Simulation summary

## Sr$_{3}$Pd$_{3}$GeP$_{2}$ in P$\bar{6}$2m, wavelength: 633, thickness: 10
r2SCAN, for the best-conducting or the mean polarisation results
energy of the lowest plasmon for the best-conducting or the mean polarisation: 3.62 eV

## LiZnSi in F$\bar{4}$3m
PBEsol with the coupling to phonons results
Sommerfeld coefficient γ: 3.90 mJ/(mol K²)

## Rb$_{4}$HfO$_{4}$ in P$\bar{4}$2$_{1}$c
r²SCAN results
net moment: 0.00 μB per atom

## Sc$_{2}$GeBr$_{2}$ in R$\bar{3}$m
r2SCAN+rVV10 results
exfoliation energy: 14.1 meV/Å²

## CaSnSe$_{2}$ in R$\bar{3}$m
r2SCAN+rVV10 results
volume: 26.8 Å³ per atom

## NbRuSb half-Heusler
PET-OMAD-S (machine-learned potential) results
longitudinal speed of sound in a polycrystal: 5.220 km/s
transverse speed of sound in a polycrystal: 2.586 km/s
elastic Debye temperature: 323.2 K

## Sb solute in (001)-oriented Ge (−3.9% strain) in contact with H at Δμ = −0.34 eV
r²SCAN results
surface energy: 0.758 J/m²
clearing potential: -0.618 eV
distance to a phase boundary: 0.28 eV
segregation energy: -1.84 eV

## zircon-type YAsO$_{4}$
HSE06@PBE results
theoretical smallest direct gap: 5.715 eV

## RbTlSb$_{2}$Te$_{4}$ in R$\bar{3}$m
r2SCAN+rVV10 results
density: 6.17 g/cm³
energy above competing phases: 1 meV/atom
cohesive energy: 2.77 eV/atom

## Sr$_{3}$In$_{2}$P$_{4}$ in Pnnm
r2SCAN, of the electrons alone, at long wavelengths results
refractive index: 2.900
birefringence: 0.187

## Nd$_{2}$V$_{2}$O$_{4}$(SeO$_{3}$)$_{4}$·H$_{2}$O in C2/c
r²SCAN results
energy of formation: -1.90 eV per atom

## LaTi$_{2}$PtAl$_{5}$ in P4mm
r²SCAN results
volume: 18.4 Å³ per atom

## CsMnF$_{4}$ in R$\bar{3}$
PBE results
density: 3.53 g/cm³
energy above competing phases: 44 meV/atom
cohesive energy: 4.15 eV/atom

## Ti$_{3}$Tc$_{2}$Si$_{3}$C in P6$_{3}$/mcm
r²SCAN results
density: 6.13 g/cm³
energy above competing phases: 64 meV/atom
cohesive energy: 6.14 eV/atom
states at Fermi level: 0.63 per eV per atom

## TiVB3 in Cmcm
r²SCAN results
density: 5.02 g/cm³
energy above competing phases: 21 meV/atom
cohesive energy: 6.60 eV/atom
states at Fermi level: 0.15 per eV per atom

## Sb(TeO$_{3}$)F in P2$_{1}$
r2SCAN+D4 results
density: 5.67 g/cm³
energy above competing phases: 14 meV/atom

## K$_{3}$TaNb$_{2}$O$_{9}$ in Amm2
r²SCAN results
mean electron mass: 0.51 electron masses

## ordered YAs$_{0.5}$P$_{0.5}$ in P4/mmm
PBEsol results
density: 5.148 g/cm³
mean distance to the nearest neighbour: 2.839 Å
mean distance from As to its 6 nearest neighbours: 2.839 Å
mean distance from P to its 6 nearest neighbours: 2.839 Å

## ordered W$_{0.5}$Mo$_{0.5}$S$_{2}$ in P$\bar{6}$m2
rVV10 results
bulk modulus: 59 GPa

## Na$_{2}$MgCl$_{4}$ in Pbam
HSE06 results
theoretical least direct gap: 6.41 eV

## hexagonal diamond Si in P63/mmc
HSE06@PBE results
theoretical band gap: 0.97 eV
measured: band gap 1.2 eV (4-layer polytype, optical transmission)

## NaHg2O2I in P6222
r2SCAN, of the electrons alone results
refractive index: 2.229
birefringence: 0.192

## alpha-Na$_{2}$MoO$_{4}$, under biaxial strain of +1.5% in the (111) plane, other dimensions fixed
PBE results
static permittivity: 7.4
measured: unstrained Na2MoO4 (α, Fd-3m): static permittivity 4.1 (ceramic, at 13.394 GHz, sintered at 660 °C)

## MgTe in F-43m
LDA results
shear modulus (Hill average): 12.27 GPa
Young's modulus (Hill average): 33.31 GPa
elastic constant C11: 48.42 GPa
elastic constant C12: 34.08 GPa
elastic constant C44: 17.58 GPa
highest zone-centre vibration of the computed cell: 286.5 cm⁻¹

## NaOs$_{2}$O$_{4}$ in P$\bar{1}$
r2SCAN+rVV10 results
net moment: 0.00 μB per atom

## MoSeTe in R3m, nanosheet, 1-layer-thick film
MACE-MPA-0+D3(BJ) (machine-learned potential) results
cleavage energy: 0.57 J/m²

## AlCrO3 in R3c
r²SCAN results
density: 4.63 g/cm³
energy above competing phases: 24 meV/atom
cohesive energy: 5.97 eV/atom

## elpasolite Cs$_{2}$AgBiBr$_{6}$
PBEsol results
bulk modulus: 27 GPa
measured: bulk modulus 27.3 GPa

## AuSb7Te in P3m1
r²SCAN results
theoretical band gap: 0.00 eV

## CsH in Cmcm
r2SCAN+rVV10 results
density: 3.95 g/cm³
energy above competing phases: 16 meV/atom
cohesive energy: 1.84 eV/atom
measured: CsH (Fm-3m): cohesive energy 1.78 eV per atom; CsH (rock salt, Fm-3m): density 3.42 g/cm³ (direct determination)

## AgAlS$_{2}$ in P3m1
MACE-MPA-0 (machine-learned potential) results
volume: 18.8 Å³ per atom
measured: volume 18.14 Å³/atom (diffraction)

## Ir$_{5}$Zn$_{2}$GeB$_{2}$ in P4/mbm
a learned potential, quasi-harmonic to first order, on a structure that the potential relaxed and DFT didn't results
mean linear thermal expansion at 300 K by a learned potential: 8.7 10⁻⁶/K
mean linear thermal expansion from 300 to 1000 K by a learned potential: 9.3 10⁻⁶/K
mean Grüneisen parameter at 300 K by a learned potential: 2.31
thermal pressure coefficient at 300 K by a learned potential: 6.71 MPa/K
thermal expansion along a at 300 K by a learned potential: 8.5 10⁻⁶/K
thermal expansion along b at 300 K by a learned potential: 8.5 10⁻⁶/K